The first electron affinity of arsenic is 78 kJ/mol.

What is the first electron affinity of selenium? It is 195 kJ/mol.

Tables give the first electron affinity of bromine as 325 kJ/mol.

What is the first electron affinity of krypton? It is zero or negative, since the atom doesn't bind an extra electron.